{"formula": "Ho5Tl3", "sg": "C2/c", "xc": "r2SCAN", "average volume per atom [A^3/atom]": 28.4}
{"formula": "rock-salt YSe", "xc": "LDA", "average volume per atom [A^3/atom]": 22.5, "observed": "volume = 23.76 Å³/atom (diffraction)"}
{"formula": "CsCl-type CuPd", "xc": "PET-OMat-S (machine-learned potential)", "average volume per atom [A^3/atom]": 13.6, "observed": "volume = 13.34 Å³/atom (diffraction)"}
{"formula": "Rb3CuC4", "sg": "P63/mmc", "xc": "r2SCAN", "average volume per atom [A^3/atom]": 26.9}
{"formula": "Rb2SnI6", "sg": "Fm-3m", "xc": "PBE", "average volume per atom [A^3/atom]": 46.5, "observed": "volume = 43.36 Å³/atom (diffraction)"}
{"formula": "hexagonal LiO", "sg": "P63/mmc", "case": "under 1.5 GPa", "xc": "PET-MAD-S 1.6+D3(BJ) (machine-learned potential)", "average volume per atom [A^3/atom]": 7.5, "observed": "LiO (P63/mmc) at ambient pressure: volume = 8.47 Å³/atom (diffraction)"}
{"formula": "hcp K", "sg": "P63/mmc", "xc": "PBEsol", "average volume per atom [A^3/atom]": 71.1, "observed": "K (Im-3m): volume = 75.62 Å³/atom (diffraction)"}
{"formula": "ScIn2Te3", "sg": "P-3m1", "xc": "r2SCAN", "average volume per atom [A^3/atom]": 30.6}
{"formula": "Ba2CdSb2", "sg": "Ibam", "xc": "r2SCAN", "average volume per atom [A^3/atom]": 38.4}
{"formula": "Ti3Ni7Al5", "sg": "R3m", "xc": "PBE", "average volume per atom [A^3/atom]": 13.3}
{"formula": "In2AlN3", "sg": "I-4m2", "case": "+3.6% uniaxial deformation along [001]", "xc": "PBEsol", "average volume per atom [A^3/atom]": 13.7}
{"formula": "In2GeP2", "sg": "R3m", "xc": "r2SCAN", "average volume per atom [A^3/atom]": 25.2}
{"formula": "Na2Ag2Sn", "sg": "P-3m1", "xc": "r2SCAN", "average volume per atom [A^3/atom]": 24.7}
{"formula": "AlB2-type YB2", "sg": "P6/mmm", "case": "at 12 GPa", "xc": "r2SCAN", "average volume per atom [A^3/atom]": 11.4, "observed": "YB2 (P6/mmm) at ambient pressure: volume = 11.98 Å³/atom (diffraction)"}
{"formula": "c-BN", "case": "-2.4% uniaxial deformation along [110]", "xc": "LDA", "average volume per atom [A^3/atom]": 5.6, "observed": "unstrained BN (F-43m): volume = 5.91 Å³/atom (diffraction)"}
{"formula": "CdRh2O4", "sg": "Fd-3m", "xc": "r2SCAN", "average volume per atom [A^3/atom]": 12.2}